r²SCAN and PBEsol+U run on Nb4O5 (P42/nmc) finished: vibrational frequency with the highest IR intensity = 575 cm-1, absolute infrared intensity of the most intense band = 5516 km/mol, total intensity of the IR-active modes = 11014 km/mol, max. polar LO freq. = 697 cm-1
r2SCAN run on Na2Sn(OH)6 (R-3) finished: elastic shear modulus = 21 GPa, Young's modulus = 52 GPa
rVV10 run on HfZr2TiTe8 (P2/m) finished: DOS near EF (about ±0.4 eV) = 0.419 states/eV per atom
r²SCAN+SOC run on Ba2Cu2O5 (Pna2_1) (remark: The undoped crystal's own electrons and holes change the coefficient by 10 μV/K or more up to 10¹⁹ per cm³ at 900 K, and the second set's often at heavier doping and lower temperature too. Those values, of which some even have their sign reversed, hang on the gap, and on giving electrons and holes the same relaxation time. r2SCAN usually makes a gap too narrow; The holes are so heavy that they may hop rather than move in bands, which the calculation assumes) finished: σaa/τ at zero doping and T = 900 K = 0.0072 ×10¹⁸ per Ω m s, intrinsic b-axis conductivity normalised by the relaxation time τ at 900 K = 0.0015 ×10¹⁸ per Ω m s
r2SCAN run on LaAgIn3 (I4mm) finished: La 5d electron count per atom (filled states) = 2.1, La 5d-band center vs. EF (occupied states) = -1.93 eV, La 4f electron count per atom (filled states) = 0.1, La 4f-band center vs. EF (occupied states) = -1.25 eV, Ag 4d electron count per atom (filled states) = 9.7, Ag 4d-band center vs. EF (occupied states) = -5.41 eV
SevenNet-l3i5 (machine-learned potential) run on Nb2CoMo6 (C2/m) finished: V/N = 15.7 Å³ per atom
HSE12s run on Co5Ni3Ag2 (P3m1) finished: DOS near EF (about ±0.4 eV) = 0.265 states/eV per atom, spin polarisation near the Fermi level = -15.21 %, maximum atom-resolved spin moment = 2.417 μ_B
r2SCAN run on Ca3RhO6 (Fm-3m) finished: V/N = 13.3 Å³ per atom
r2SCAN run on TaB (Cmcm) finished: percentage change in lattice constant a for a volume change of 1% = 0.35, relative change in lattice constant b (%) for a volume expansion of 1% = 0.33, percent change in lattice parameter c per 1% change in volume = 0.32
r²SCAN+U run on AcUHfO6 (P-31c) finished: calculated bandgap = 2.58 eV
PET-OMAD-S (machine-learned potential) run on Ti2Rh2BiAs (P-4m2) finished: bulk modulus K = 149 GPa
r2SCAN run on Hf2OsH2 (I4/mmm) finished: EFG asymmetry parameter η at the Hf site = 0.00, Vzz(H) = 0.14 ×10²¹ V/m², EFG asymmetry parameter η at the H site = 0.00
r2SCAN run on Mn13Pd7Zn (Imm2) finished: bulk modulus K = 116 GPa
PBEsol run on TiNbRu2 (Fm-3m) finished: bulk modulus K = 246 GPa
r²SCAN+rVV10 run on amorphous Al0.68Hf0.27La0.05O1.64 (remark: a learned potential made the glass) finished: harmonic specific heat at 500 K = 0.563 J/g·K, harmonic specific heat at 600 K = 0.589 J/g·K
r2SCAN run on In10SnS14 (Pm) finished: calculated volume deformation potential of the minimum direct band gap = 1.94 eV, K = 39.2 GPa
r2SCAN run on TbPt2Si (Pnma), (010) surface, half a layer of Pt termination above Pt finished: work function = 4.52 eV
r2SCAN run on Ru2B3 (P6_3/mmc), Ru 3d core level, reference: ruthenium, in space group 194 finished: XPS binding energy referenced to EF = 280.62 eV, binding energy shift ΔEB = 0.62 eV, initial-state component of the XPS chemical shift = 0.33 eV, screening contribution to ΔEB = 0.28 eV
r2SCAN run on HfPt4Zn2In (P4/mmm) finished: EFG asymmetry parameter η at the Hf site = 0.00, Vzz(In) = 3.06 ×10²¹ V/m², EFG asymmetry parameter η at the In site = 0.00
r2SCAN run on BaAg3In (I4mm) finished: shortest Ag–In bond length = 2.76 Å, shortest Ba–Ag bond length = 3.58 Å
PBEsol run on Sc4As3Te (R-3m) finished: V/N = 20.9 Å³ per atom
HSE06+SOC run on In0.875Al0.125As0.625P0.375/InP heterostructure grown on InP(001) finished: ΔEc (InP relative to In0.875Al0.125As0.625P0.375) = 0.125 eV, ΔEv (In0.875Al0.125As0.625P0.375 relative to InP) = 0.297 eV, calculated band gap of In0.875Al0.125As0.625P0.375 = 0.963 eV, calculated band gap of InP = 1.384 eV
WC run on AlB2-type CrB2 finished: magnetization M = 0.33 μB/atom
r²SCAN+rVV10 run on amorphous Se0.39S0.31Ge0.23As0.07 (remark: a learned potential made the glass) finished: volumetric mass density = 3.55 g/cm³
r2SCAN run on BeZnSi2P4 (I-42m) finished: ΔHf = -0.40 eV per atom
r²SCAN+rVV10 run on Fm-3m Pb(111) on P-4m2 HgCdTe2(100) [zincblende (110)], fit 2 (remark: this method failed a lab check: work of separation) finished: work of separation = 0.455 J/m²
optB88-vdW run on SrGeTe2 (P4/mmm) (remark: doubtful) finished: harmonic average of the effective mass of holes over crystal directions = 0.152 mₑ
r2SCAN run on TiTcCoSn (F-43m) finished: magnetization M = 0.00 μB/atom
r2SCAN run on Cd3Zn2Se2Te3 (R3m), (11-20) surface, 4.4 Å film finished: surface IP = 5.76 eV
r2SCAN run on Hf2CoCu (Fm-3m) finished: V/N = 16.3 Å³ per atom
r²SCAN+rVV10 run on CsTmCdTe3 (Cmcm), (011) surface, Cd termination above Te, from the bulk band edges (remark: 4f levels left out) finished: conduction band minimum below the vacuum level = 2.96 eV
r²SCAN+U run on VO2 (C2/c) finished: bulk modulus K = 102 GPa; vs observed: VO2 (monoclinic M1, P21/c): bulk modulus = 194 GPa (single crystal, 300 K, single-crystal XRD equation of state)